DFT-r2SCAN gives Lu3SbO7 [P-1] a cell volume per atom of 12.7 Å³/atom.

MACE-MPA-0 (machine-learned potential) gives Ca2La4In2SO [I4/mmm] a cell volume per atom of 28.5 Å³/atom.

DFT-r2SCAN predicts that NbWIr6 [P4/mmm] has a cell volume per atom of 14.7 Å³/atom.

DFT (LDA) predicts that 15R-ZnS [R3m] has a cell volume per atom of 19.0 Å³/atom. Experimentally, it has a volume of 19.85 Å³/atom (15-layer polytype, diffraction).